{"formula": "monoclinic K2ClF6H", "sg": "No. 12", "xc": "HSE06 hybrid DFT", "total (electronic + ionic) dielectric constant": 8}
{"formula": "Na3As-type Na3Sb", "case": "(0001) biaxial strain, ε = -2%", "xc": "PET-OMat-S (machine-learned potential)", "elastic strain energy [meV per atom]": 3.983, "half-trace of the in-plane stress tensor (compression negative) [GPa]": -1.139}
{"formula": "TlInS", "sg": "P31m", "xc": "vdW-DF3-opt2", "formation energy from the elements [eV atom⁻¹]": -0.4}
{"formula": "tetragonal Al3P2Sb", "sg": "No. 119", "case": "(001) biaxial strain, ε = +1.6%", "xc": "PET-OMat-S+D3(BJ) (machine-learned potential)", "V/N [Å3/atom]": 23}
{"formula": "tetragonal WO5P", "sg": "No. 85", "xc": "r2SCAN meta-GGA", "largest site-resolved magnetic moment [Bohr magnetons]": 0.33, "μ0M [T]": 0.00, "energy gain of the FM state over the most stable alternative spin configuration [meV per magnetic atom]": -1}
{"formula": "monoclinic Lu2CaTe4", "sg": "No. 10", "xc": "HSE06 hybrid DFT", "calculated E_gap [eV]": 1.2}
{"formula": "vacancy-ordered double perovskite Rb2TeBr6", "sg": "No. 225", "lab value": "optical gap 2.07 eV (powder, UV-visible absorption edge)", "xc": "r2SCAN meta-GGA", "calculated E_gap [eV]": 2.1}
{"formula": "Ga2AlBN4", "sg": "P-42m", "xc": "DFT (PBEsol)", "calculated minimum direct band gap [eV]": 2.880}
{"formula": "tetragonal WTa3Te2", "sg": "No. 99", "xc": "r2SCAN+rVV10", "exfoliation energy (E_exf) [meV/Å²]": 35.2}
{"formula": "cubic InPtNa2", "sg": "No. 216", "xc": "DFT (PBE)", "magnetic moment [μB per atom]": 0.0}
{"formula": "Bi2TcO5", "sg": "C2/c", "xc": "HSE06 hybrid DFT", "V/N [Å3/atom]": 14}
{"formula": "LiCr3O8", "sg": "Pnnm", "xc": "DFT (PBEsol)", "remark": "not the ground state; doubtful", "hole effective mass mh* harmonically averaged over directions [m₀]": 1.967}
{"formula": "tetragonal BiZnBaAs", "sg": "No. 139", "case": "spin-unpolarized", "xc": "r2SCAN meta-GGA", "formation energy from the elements [eV atom⁻¹]": -0.8}
{"formula": "Pb3Mg4TiO12", "sg": "P1", "case": "(-131) surface", "xc": "r2SCAN+rVV10", "depth of the conduction band minimum below the vacuum level in semilocal DFT [eV]": 5.65, "surface ionization energy (IE) calculated with a semilocal XC functional [eV]": 7.50}
{"formula": "cubic PtGa3", "sg": "No. 223", "xc": "DFT-LDA", "average DOS within approximately ±0.2 eV of the Fermi level [states/eV per atom]": 0.381}
{"formula": "trigonal BaCo2P2O8", "sg": "No. 147", "xc": "r2SCAN+U", "magnetic moment [μB per atom]": 0.0}
{"formula": "monoclinic VTiP2S6", "sg": "No. 5", "case": "2D slab, 1-layer-thick film", "xc": "PBE+D3(BJ)", "remark": "doubtful", "cleavage energy [J/m^2]": 0.4}
{"formula": "cubic Be4MnZr", "sg": "No. 216", "xc": "r2SCAN meta-GGA", "ρ_calc [g cm⁻³]": 4.60, "formation energy with respect to competing phases [meV per atom]": 70, "E_coh per atom [eV atom⁻¹]": 4.19, "electronic density of states at the Fermi level N(EF) [per eV per atom]": 0.24}
{"formula": "tetragonal MgSrO2", "sg": "No. 123", "xc": "DFT (PBE)", "V/N [Å3/atom]": 14}
{"formula": "Nb2VN5", "sg": "Cmcm", "xc": "r2SCAN meta-GGA", "smallest direct gap of the r2SCAN band structure underlying the model [eV]": 0.71}
{"formula": "CaPb3", "sg": "Pm-3m", "lab value": "a = 4.901 Å (Cu3Au type, at 75.2 at.% Pb)", "xc": "DFT (PBEsol)", "unit cell dimension a [Å]": 4.859, "ρ_calc [g cm⁻³]": 9.579, "mean nearest-neighbor separation [Å]": 3.436}
{"formula": "rhombohedral Hg2LiCsS3", "sg": "No. 160", "xc": "G0W0@r2SCAN (with r2SCAN's spin-orbit coupling added)", "calculated smallest direct gap from G0W0 with spin-orbit coupling [eV]": 1.57, "calculated ΔEg (direct minus fundamental, SOC-corrected G0W0) [eV]": 0.00}
{"formula": "cubic Mn4CoNi3Te4", "sg": "No. 215", "xc": "DFT (PBE)", "ρ_calc [g cm⁻³]": 7.51, "E_coh per atom [eV atom⁻¹]": 3.80, "electronic density of states at the Fermi level N(EF) [per eV per atom]": 0.22}
{"formula": "zincblende InSb", "lab value": "volume 33.98 Å³/atom (diffraction)", "xc": "PBE+D3(BJ)", "V/N [Å3/atom]": 35}
{"formula": "bcc Li", "case": "(001) biaxial strain, ε = -3%", "xc": "r2SCAN meta-GGA", "basal-plane ρλ [10⁻¹⁶ Ω m²]": 9.623, "bulk resistivity × MFP, c direction [10⁻¹⁶ Ω m²]": 9.611, "elastic strain energy [meV per atom]": 0.480, "half-trace of the in-plane stress tensor (compression negative) [GPa]": -0.096}
{"formula": "Cu3Au-type Ir3Ti", "xc": "DFT (PBE)", "formation energy from the elements [eV atom⁻¹]": -0.7}
{"formula": "monoclinic WAlNaO5", "sg": "No. 9", "xc": "DFT (PBEsol)", "magnetic moment [μB per atom]": 0.0}
{"formula": "rhombohedral Nb3CN", "sg": "No. 160", "case": "keeping the Zr3CN lattice", "xc": "DFT (PBEsol)", "average DOS within approximately ±0.2 eV of the Fermi level [states/eV per atom]": 0.700, "intraband plasma frequency ωp (isotropic average) [eV]": 4.758, "ħω_p,ab [eV]": 4.604, "intraband plasma energy for polarisation parallel to the c axis [eV]": 5.053, "directionally averaged resistivity–mean free path product [10⁻¹⁶ Ω m²]": 9.231, "basal-plane ρλ [10⁻¹⁶ Ω m²]": 9.714}
{"formula": "triclinic AsPS3", "sg": "No. 1", "xc": "r2SCAN+D4", "remark": "without LO-TO splitting", "highest-frequency Γ mode without LO–TO splitting [1/cm]": 473}
{"formula": "TiRuIrAl", "sg": "F-43m", "xc": "DFT (PBEsol)", "remark": "doubtful: the gap is so narrow that the bands may be crossed or inverted", "calculated E_gap [eV]": 0.1}
{"formula": "rhombohedral UBe2O5", "sg": "No. 166", "xc": "r2SCAN+rVV10", "magnetic moment [μB per atom]": 0.0}
{"formula": "TiGe2", "sg": "Cmcm", "xc": "DFT (PBE)", "incompressibility [GPa]": 106}